Computed values

According to optB88-vdW, MoSn2S6 (space group R-3) (remark: doubtful: it includes the strain energy of another functional's geometry) has a formation energy of -0.58 eV per atom.
At the DFT (PBEsol) level, hexagonal Cu<sub>2</sub>Ge<sub>3</sub> (space group P6<sub>3</sub>/mmc, No. 194) (lattice fixed to that of Au<sub>2</sub>Ge<sub>3</sub>) shows a bulk modulus of 31 GPa.
According to DFT (PBEsol), monoclinic Na<sub>2</sub>Pb<sub>2</sub>S<sub>3</sub> (space group C2/m, No. 12) has a volume of 28.3 Å³ per atom.
According to HSE06 with spin–orbit coupling, conduction-band electrons in orthorhombic KAsO<sub>2</sub> (potassium arsenite) (space group Pbcm, No. 57) has a Seebeck coefficient at 900 K (doping 1e+18 per cm³) of -826 μV/K, a Seebeck coefficient at 900 K (doping 1e+19 per cm³) of -627 μV/K, a Seebeck coefficient at 900 K (doping 1e+20 per cm³) of -429 μV/K and a Seebeck coefficient at 900 K (doping 1e+21 per cm³) of -232 μV/K.
According to r2SCAN meta-GGA, Ho4PdGa12 (space group Im-3m) has a phonon-limited resistivity at 300 K of 26.0 μΩ cm.
At the rVV10 level, C10H10Cl2CdN6O2 (space group P-1) shows a lowest optical phonon at the zone centre (negative if imaginary) of 25.37 cm⁻¹.
At the DFT (PBEsol) level, Cs2MgH4 (space group I4/mmm) shows a lowest optical phonon at the zone centre (negative if imaginary) of 62.76 cm⁻¹.
According to r2SCAN meta-GGA, orthorhombic Ag<sub>5</sub>Ca<sub>2</sub>Zn<sub>4</sub> (space group Immm, No. 71) has a colour CIELAB (L*) of 90, a colour CIELAB (a*) of -2, a colour CIELAB (b*) of 6 and a colour CIELAB (C*) of 6.
At the r2SCAN meta-GGA level, tetragonal In<sub>4</sub>La<sub>15</sub>Sn (space group P4/mmm, No. 123) shows a volume of 32.6 Å³ per atom.
According to r2SCAN meta-GGA, MgCu5Al7 (space group Imm2) has a bulk modulus of 113 GPa.
At the r2SCAN meta-GGA level, In7Te (space group Fm-3m) (+0.8% uniaxial strain along [111]) (remark: doubtful: the k-mesh, or the interpolation on it, may be too coarse) shows a volume of 27.9 Å³ per atom.
According to r2SCAN+rVV10, cubic Cl<sub>6</sub>H<sub>8</sub>N<sub>2</sub>Pu (space group Fm-3m, No. 225) has a magnetic moment of 0.00 μB per atom.
According to HSE06 hybrid DFT, a N<sub>O</sub> center in monoclinic Ca<sub>9</sub>CdO<sub>10</sub> (space group C2/m, No. 12) (4i site at (0.25, 0, 0.75)) has a transition level above valence band (+3/+2) of 0.02 eV, a transition level below conduction band (+3/+2) of 5.07 eV, a transition level above valence band (+2/+1) of 0.49 eV, a transition level below conduction band (+2/+1) of 4.60 eV, a transition level above valence band (+1/0) of 1.03 eV and a transition level below conduction band (+1/0) of 4.06 eV.
According to r2SCAN+rVV10 shifted to the HSE06 gap, RaPbF4 (space group P4/nmm) has a refractive index at long wavelengths of 1.75, an electronic permittivity of 3.05, a refractive index at 589 nm of 1.77, a birefringence at long wavelengths of 0.021, a birefringence at 589 nm of 0.027 and a Abbe number of 37.
According to r2SCAN meta-GGA, Sm2PdP2 (space group P63/mmc) has a volume of 21.7 Å³ per atom.
At the WC level, hexagonal Laves phase Mn2Co3Ge (space group P63/mmc) shows a magnetic moment of 1.89 μB per atom.
According to r2SCAN meta-GGA, tetragonal B<sub>2</sub>Cu<sub>2</sub>O<sub>6</sub>Sr (space group I4/mcm, No. 140) (remark: not the ground state) has a lattice constant a of 9.016 Å and a lattice constant c of 6.645 Å. In experiments on B2Cu2O6Sr (I4/mcm), a = 9.001, c = 6.655 Å (diffraction).
At the DFT (PBEsol) level, rhombohedral Al<sub>3</sub>In<sub>4</sub>P<sub>2</sub>Sb<sub>5</sub> (space group R3m, No. 160) shows a volume of 29.5 Å³ per atom.
At the HSE12s level, rhombohedral NaLaTi<sub>2</sub>O<sub>6</sub> (sodium lanthanum titanate) (space group R3, No. 146) (remark: doubtful) shows a lowest optical phonon at the zone centre (negative if imaginary) of 28.46 cm⁻¹.
At the r2SCAN meta-GGA level, monoclinic Ni<sub>2</sub>Sc<sub>3</sub>Si<sub>4</sub> (space group C2/m, No. 12) shows a states at the Fermi level of 0.39 per eV per atom.
According to r2SCAN+rVV10, tetragonal InLiSe<sub>4</sub>Sn (space group I-4, No. 82) has an energy above hull of 30 meV/atom, a cohesive energy of 3.40 eV/atom, a density of 4.75 g/cm³ and a formation energy with spin-orbit coupling of -0.746 eV/atom.
According to r2SCAN meta-GGA, tetragonal MoNiW<sub>2</sub> (space group P4/mmm, No. 123) has a volume of 14.5 Å³ per atom.
At the DFT (PBEsol) level, hexagonal GaRhZr (space group P6<sub>3</sub>/mmc, No. 194) shows a density of states within about 0.2 eV of the Fermi level of 0.555 states/eV per atom, a shear modulus (Hill average) of 60.26 GPa, a Young's modulus (Hill average) of 161.1 GPa, an energy relative to the P-62m structure of 54.09 meV/atom, a Poisson's ratio (Hill average) of 0.337 and a longitudinal speed of sound in a polycrystal of 5.181 km/s.
At the DFT-LDA level, rutile germanium dioxide (space group P4<sub>2</sub>/mnm, No. 136) (shear strain of +1.8% between the [001] and [100] directions) shows a long-wavelength refractive index (mean over directions) of 2.078. Experiment gives unstrained GeO2 (tetragonal, rutile, P42/mnm) a refractive index of 2.05.
At the HSE06 hybrid DFT level, triclinic C<sub>17</sub>H<sub>20</sub>F<sub>2</sub>N<sub>4</sub>O<sub>3</sub>S (space group P1, No. 1) shows a theoretical least direct gap of 4.32 eV and a theoretical band gap with spin-orbit coupling of 4.22 eV.
According to DFT (PBEsol), trigonal Al<sub>3</sub>Cu<sub>3</sub>Ir<sub>2</sub> (space group P3m1, No. 156) (ε<sub>biax</sub> = +0.5% in the (0001) plane) (remark: doubtful) has a mean in-plane stress, positive in tension of 1.823 GPa.
According to r2SCAN meta-GGA, orthorhombic AsSeTb (space group Pnma, No. 62) (calculated at 300 K) has a median free path (heat carriers) of 19 nm, a median speed (heat carriers) of 2.0 km/s and a median lifetime (heat carriers) of 10 ps.
According to r2SCAN meta-GGA, orthorhombic AlRh<sub>2</sub>Si (space group Cmcm, No. 63) has an elastic constant (C44) of 88.6 GPa, an elastic constant (C55) of 51.5 GPa and an elastic constant (C66) of 42.5 GPa.
At the r2SCAN meta-GGA level, Sc7Pt2S2 (space group Imm2) shows a net spin moment (with spin-orbit coupling) of 0.52 μB per formula unit.
According to r2SCAN with HSE06 band edges, a N<sub>O</sub> center in triclinic Bi<sub>6</sub>O<sub>18</sub>TeTi<sub>3</sub> (space group P1, No. 1) (Wyckoff position 1a at (0.39, 0.36, 0.41), chemical potentials most favourable to the defect) has a formation energy with Fermi level in mid gap of 3.89 eV.
According to r2SCAN+rVV10, monoclinic Ac<sub>2</sub>Cs<sub>2</sub>HfS<sub>6</sub> (space group C2/m, No. 12) has a volume of 33.8 Å³ per atom.
According to DFT (PBEsol), rhombohedral CaGeIn<sub>4</sub>Se<sub>8</sub> (space group R3m, No. 160) has a volume of 27.2 Å³ per atom.